Computed values

## cubic magnesium germanide
vdW-DF-cx results
longitudinal speed of sound: 5.97 km/s
transverse speed of sound: 3.79 km/s
Debye temperature: 445 K
experimental value: Debye temperature = 492 K (from elastic constants measured by sound velocities at 80-300 K)